{"compound": "Mg4In3Sn2", "space_group": "P-1, #2", "system": "tin-119 Mössbauer spectra", "method": "r²SCAN", "Sn isomer shift relative to CaSnO3 or SnO2 [mm/s]": 2.42, "tin quadrupole splitting Δ [mm/s]": -0.78, "EFG Vzz (Sn) [×10²¹ V/m²]": 9.08, "(Vxx − Vyy)/Vzz at the Sn site": 0.50}
{"compound": "CsMnBr2Cl", "space_group": "P4/mmm, #123", "method": "r2SCAN+U+rVV10", "EFG Vzz (Cl) [×10²¹ V/m²]": 11.3, "(Vxx − Vyy)/Vzz at the Cl site": 0.00, "absolute value of the nuclear quadrupole coupling constant of chlorine [MHz]": 22.2, "Cl NQR frequency ν_NQR (highest line) [MHz]": 11.1}
{"compound": "FeAlTeO6", "space_group": "P-31c, #163", "method": "r2SCAN+U", "electron effective mass [m_e]": 6.20}
{"compound": "ZrNb2N3", "space_group": "R32, #155", "system": "C atom occupying a N lattice site, 16.7% C substitution", "method": "r²SCAN", "a-axis lattice constant [Å]": 5.295, "lattice parameter c [Å]": 16.57, "doped-site bond distance d_avg, averaged over the 6 nearest neighbours [Å]": 2.235, "change in cell volume per atom [%]": 0.922}
{"compound": "Ba3Sc(CO3)F7", "space_group": "Cmcm, #63", "system": "O vacancy, 8g site at (0.1, 0.59, 0.25), under growth conditions most favorable to the defect", "method": "r2SCAN with HSE06 band edges", "remark": "further charges may be stable", "defect formation enthalpy with the Fermi energy at midgap [eV]": 2.17}
{"compound": "Y10Ga3As3", "space_group": "P-62m, #189", "method": "r²SCAN", "electronic density of states near the Fermi level (within about 0.4 eV) [states/eV per atom]": 0.606}
{"compound": "Ba2SrAs4", "space_group": "Fdd2, #43", "system": "O atom occupying an As lattice site, at (0.09, 0.33, 1.0) on the 16b Wyckoff position", "method": "r2SCAN+rVV10 with HSE06 band edges", "remark": "further charges may be stable", "zero-phonon energy for hole capture at a centre of charge -1 [eV]": 0.60, "reorganisation energy λ for hole capture by a centre of charge -1 [eV]": 0.28, "classical barrier height Eb for nonradiative h⁺ capture at q = -1 [eV]": 0.09, "peak emission energy Eem for hole capture at charge -1 (if radiative) [eV]": 0.32}
{"compound": "PtSn4", "space_group": "Ccce", "system": "+0.5% uniaxial strain along [100]", "method": "rVV10", "theoretical energy band gap [eV]": 0.00, "lab value": "unstrained PtSn4 (orthorhombic PtSn4 type, Ccce): band gap 0 eV (metallic, no gap)"}
{"compound": "(110)-oriented cubic RbCdF3 surface", "system": "outermost layer a half-occupied layer of F, subsurface RbCdF", "method": "r²SCAN", "outward displacement of the outermost F atoms relative to the slab centre [Å]": -0.51}
{"compound": "hexagonal Sb2Te", "space_group": "P-3m1, #164", "system": "dilute-limit Mo incorporation", "method": "r2SCAN+rVV10", "remark": "it replaces Sb", "enthalpy of dissolution per solute atom at saturation [eV]": 0.90, "volume difference relative to the pure host [Å³ per solute atom]": -10.4, "μ_solute [μ_B]": 2.1}
{"compound": "CoRh2Se2O2", "space_group": "Imma, #74", "method": "r²SCAN", "calculated density [g cm⁻³]": 7.810, "mean distance to the closest neighbouring atom [Å]": 2.129, "a-axis lattice constant [Å]": 6.604, "lattice parameter b [Å]": 6.687, "lattice parameter c [Å]": 8.757, "average distance from the O site to its 4 nearest neighbors [Å]": 2.083}
{"compound": "BaIn2Te4", "space_group": "I422, #97", "method": "r2SCAN and r2SCAN+rVV10", "total (electronic + ionic) dielectric constant": 12.1}
{"compound": "RuBi3", "space_group": "Im-3, #204", "method": "r²SCAN", "formation energy per atom [eV per atom]": 0.13}
{"compound": "In3VO6", "space_group": "R-3, #148", "method": "r2SCAN+U", "mean Bader charge on indium atoms [e]": 1.96, "mean Bader charge on vanadium atoms [e]": 1.97, "mean Bader charge on oxygen atoms [e]": -1.31}
{"compound": "Ca5Ga6O14", "space_group": "Cmc21, #36", "system": "at a temperature of 600 K", "method": "r²SCAN", "lattice component of thermal conductivity (κl) [W/(m·K)]": 1.6, "lattice thermal conductivity κl in the absence of isotopic disorder [W/(m·K)]": 1.6, "κ_lat (grain size 100 nm) [W/(m·K)]": 1.5, "lattice thermal diffusivity αL [mm²/s]": 0.55, "constant-volume heat capacity [MJ/(m³ K)]": 2.83, "heat-capacity-weighted anharmonic phonon linewidth as a percentage of frequency": 6.6}
{"compound": "CsInVCl6", "space_group": "P312, #149", "method": "HSE06", "maximum absolute site-projected moment within V spheres [μ_B]": 2.49}
{"compound": "amorphous 74.2HfO2·19.5Y2O3·6.3Ta2O5", "method": "r2SCAN+rVV10", "remark": "a learned potential made the glass; this method failed its lab check; its conductivities tend to be low", "Allen–Feldman κ at 100 K [W/(m·K)]": 0.421, "Allen–Feldman κ at 150 K [W/(m·K)]": 0.579, "Allen–Feldman κ at 200 K [W/(m·K)]": 0.696, "Allen–Feldman κ at 250 K [W/(m·K)]": 0.780, "Allen–Feldman κ at 400 K [W/(m·K)]": 0.912, "Allen–Feldman κ at 500 K [W/(m·K)]": 0.953}
{"compound": "ZnPd2PtO6", "space_group": "Cmmm, #65", "method": "r²SCAN", "reflectance dip wavelength [nm]": 740, "reflectivity at the bottom of the spectral dip [%]": 41}
{"compound": "GaNbO4", "space_group": "C2/m", "system": "Nb vacancy", "method": "r2SCAN with HSE06 band edges", "remark": "further charges may be stable", "number of unpaired electrons (q = +3)": 2, "number of unpaired electrons (q = 0)": 1, "number of unpaired electrons (q = -1)": 2, "number of unpaired electrons (q = -2)": 1, "number of unpaired electrons (q = -5)": 0.00}
{"compound": "anti-Ruddlesden–Popper Ba4As2O", "system": "electron transport", "method": "HSE06 + SOC", "highest power factor normalised by the relaxation time at 300 K [×10¹⁰ W/(m K² s)]": 2.5, "highest power factor normalised by the relaxation time at 600 K [×10¹⁰ W/(m K² s)]": 6.6, "highest power factor normalised by the relaxation time at 900 K [×10¹⁰ W/(m K² s)]": 11}
{"compound": "CoPtSi4", "space_group": "P4/mmm, #123", "method": "r²SCAN", "mean Bader charge on cobalt atoms [e]": -1.01, "mean Bader charge on platinum atoms [e]": -2.00, "mean Bader charge on silicon atoms [e]": 0.75}
{"compound": "HfZrO4", "space_group": "P-4m2, #115", "system": "O vacancy, 2g site at (0, 0.5, 0.2), under growth conditions most favorable to the defect", "method": "r2SCAN with HSE06 band edges", "remark": "further charges may be stable", "defect formation enthalpy with the Fermi energy at midgap [eV]": -2.17}
{"compound": "Gd3GaO", "space_group": "Pm-3m, #221", "method": "r²SCAN", "mean Bader charge on gadolinium atoms [e]": 1.15, "mean Bader charge on gallium atoms [e]": -1.94, "mean Bader charge on oxygen atoms [e]": -1.51}
{"compound": "LiBiCu2O4", "space_group": "P4/nmm", "method": "r²SCAN", "effective mass of holes in the a–b plane [m_e]": 1.5, "hole effective mass along [001] [m_e]": 3.7}